Calculated properties

When CeAgVO5 (C2/c) is calculated with r²SCAN, the average volume per atom is 17 Å3/atom.
When CaAl2Si2O7(OH)2·H2O (Pna21) is calculated with r²SCAN, the average volume per atom is 9 Å3/atom. In the lab, it shows a volume of 8.84 Å³/atom (110 K, diffraction).
We ran PBEsol on In3P2Sb (P31m) and found that its average volume per atom is 28 Å3/atom.
When SrAl2GeO6 (C2/c) is calculated with r²SCAN, the average volume per atom is 14 Å3/atom.
We ran r2SCAN+rVV10 on triclinic C9H5N (P-1, no. 2) and found that its average volume per atom is 11 Å3/atom. In experiments on C9H5N (P-1), the volume is 11.28 Å³/atom (120 K, diffraction).
When orthorhombic Sr2Sn (Pnma, no. 62) is calculated with r²SCAN, the average volume per atom is 38 Å3/atom. As measured, it has a volume of 37.94 Å³/atom (diffraction).
When orthorhombic GaAl3As4 (Pmn2_1, no. 31) is calculated with HSE06, the average volume per atom is 23 Å3/atom.
We ran r²SCAN on Nb4CTe5 (C2/m) and found that its average volume per atom is 23 Å3/atom.
When orthorhombic GdCoGe3 (Pmn2_1, no. 31) is calculated with PBEsol, the average volume per atom is 18 Å3/atom.
When trigonal SrMgAu2Ga2 (P-3m1, no. 164) is calculated with vdW-DF-cx, the average volume per atom is 21 Å3/atom.
We ran MS-PBEl on hexagonal Sc3AlC (P6_3/mmc, no. 194) and found that its average volume per atom is 19 Å3/atom.
When tetragonal Au4Cu (I4/mmm, no. 139) is calculated with r2SCAN+D4, the average volume per atom is 16 Å3/atom.
We ran PBEsol on VPd (Pmma) and found that its average volume per atom is 14 Å3/atom.
When Y2Ni2Ga (Immm) (+1.5% biaxial strain in the (001) plane) is calculated with r2SCAN+rVV10, the average volume per atom is 18 Å3/atom.
When monoclinic Cs2NiRhS4 (P2/c, no. 13) (superlattice period 2 + 2) is calculated with PET-OMat-S (machine-learned potential), the average volume per atom is 22 Å3/atom.
We ran r²SCAN on orthorhombic Zr3Ti3Mn2CoPd3 (Cmm2, no. 35) and found that its average volume per atom is 16 Å3/atom.